- Li2CaC in R-3m: r²SCAN density ρ 2.02 g cm⁻³, formation energy with respect to competing phases 536 meV/atom, atomization energy per atom 2.80 eV per atom, DOS at the Fermi level 0.09 per eV per atom
- (CF4)(ClF) in Pm: r²SCAN Cl EFG V_zz 75.10 10²¹ V/m², asymmetry parameter of the electric field gradient at the chlorine site 0.01, ³⁵Cl nuclear quadrupole resonance frequency 74.18 MHz, ³⁵Cl NQCC 148.35 MHz
- TiTa2 in I4/mmm: BEEF-vdW E_form 0.07 eV per atom
- In2S3 (diindium trisulfide) in R3m: optB86b-vdW mean atomic volume 24.1 Å^3/atom; vs experiment: In2S3 (R-3c): volume 21.83 Å³/atom (diffraction)
- rock-salt manganous oxide in Fm-3m: r2SCAN+U E_form -1.97 eV per atom; vs experiment: formation enthalpy -385.1 kJ/mol (cubic, 298 K)
- CoNiSi2(110) surface in Pmm2, 8.6 Å film: SevenNet-0 (machine-learned potential) surface energy 0.93 J/m^2
- RbNaBr2 in P4/mmm: WC calculated E_g 3.72 eV
- AgHg2InS4 in Cm: r²SCAN mean atomic volume 25.4 Å^3/atom